Crystal & Space group & System & measured & Method & Remark & Maximum zone-center phonon frequency (no LO-TO splitting) [cm⁻¹] \\
\hline
Ca4CeN4 & C2/m & - & - & r²SCAN & without LO-TO splitting & 498 \\
Hf2Te & C2/m & - & - & r²SCAN & without LO-TO splitting & 181 \\
AgCrMnS4 & Imma & - & - & r²SCAN & without LO-TO splitting & 380 \\
AlGa4N2Sb3 & R3m & - & - & PET-MAD-S 1.6 (machine-learned potential) & without LO-TO splitting & 703 \\
ZrNbMnFe & F-43m & - & - & r²SCAN & without LO-TO splitting & 254 \\
Hg2InY2 & P4/mbm & - & - & PET-OMAD-S (machine-learned potential) & without LO-TO splitting & 166 \\
SmScO3 & Pnma & - & highest zone-centre phonon 665 cm⁻¹ (295 K, polarized Raman) & r²SCAN & without LO-TO splitting & 667 \\
Mo3NbTaW & Pm & - & - & PET-OMat-S (machine-learned potential) & without LO-TO splitting & 259 \\
CoGaMo & F-43m & - & - & MACE-MPA-0 (machine-learned potential) & without LO-TO splitting & 203 \\
AgRhYZn & F-43m & - & - & GGA-PBEsol & without LO-TO splitting & 187 \\
praseodymium oxybromide (PrOBr) & P4/nmm & - & - & r²SCAN & without LO-TO splitting & 477 \\
BiKMg & P4/nmm & - & - & PET-MAD-S 1.6 (machine-learned potential) & without LO-TO splitting & 249 \\
Bi5Ga3In2 & I-4m2 & - & - & GGA-PBEsol & without LO-TO splitting & 180 \\
Ba2S2Te2Zr & I4/mmm & - & - & r2SCAN+rVV10 & without LO-TO splitting & 318 \\
NiO6Zn5 & C2/m & applied [100]–[010] shear of +4.5% & - & r²SCAN & without LO-TO splitting & 530 \\
Ag2InRh3 & P4/mmm & - & - & SevenNet-0 (machine-learned potential) & without LO-TO splitting & 180 \\